First-principles data

Calculations on RhRbSe2 (space group R-3m) with TASK yield an electron effective mass of 0.39 m_0.
Calculations on HfO2 with a largely disordered Sr3Ir overlayer with r2SCAN with HSE06 band edges (remark: a learned potential made the glass; doubtful) yield a Schottky barrier to the valence band of 4.522 eV.
With PET-MAD-S 1.6 (machine-learned potential), we obtain for a neutral Ca vacancy in CaCu2Zn3 (space group P6/mmm) (36-atom cell, from the pure elements) a defect formation energy of 2.78 eV.
Calculations on Hg8Cu16AgSi7Te24S8 (space group Cm) with r2SCAN+rVV10 yield a modulus of elasticity in shear of 20 GPa and a Young's modulus of elasticity of 53 GPa.
With r2SCAN, we obtain for NpSc3Li4Se8 (space group R-3m) a formation energy of -1.79 eV/atom.
With r2SCAN, we obtain for Au4Pd4Sc (space group I4/mmm) an absorptive part of the interband relative permittivity at 3 eV of 16 and an absorptive part of the interband relative permittivity at 5 eV of 5.8.
With r2SCAN, we obtain for Cu8Zn2Ga (space group Immm) a Ga 4p electron count per atom (filled states) of 3.0 and a gallium 4p band centre (filled states only, Fermi level at zero) of -4.11 eV.
Calculations on Sb2SeTe2 (space group R3m) with HSE06 yield a computed direct band gap of 0.492 eV. In the lab, Sb2SeTe2 (alloy, R-3m) shows a band gap of 0.24 eV (300 K, infrared transmission).
With r2SCAN, we obtain for the Ce_Hf defect in a-HfSiO4 (mean over sites, Fermi level at the valence band's top, against fcc Ce and hcp Hf) (remark: the same calculation in HSE06 failed its lab check; a learned potential made the glass) a defect formation enthalpy in charge state +1 of 0.74 eV and a defect formation enthalpy in charge state 0 of 0.75 eV.
With r2SCAN with HSE06's shift, we obtain for amorphous Al45Ti30Hf25 oxide (remark: a learned potential made the glass) a computed Tauc gap energy E_T of 4.384 eV and an index of refraction (n) for 633 nm light of 2.017.
Calculations on a (10-12)-oriented Pb5P3O12Cl surface (space group P63/m) (top layer O (out of Pb2O), then a half layer of Pb2O2, O, a half layer of Pb2P2O2, a half layer of Pb2O2, 2 Pb (out of Pb2O) and O, from the bulk band edges) with r2SCAN yield an E_vac − E_VBM of 6.35 eV.
Calculations on PdRu6Nb5 (space group Immm) with r2SCAN yield a real part of the dielectric function at 633 nm of 16 and an imaginary part of the dielectric function at 633 nm of 39.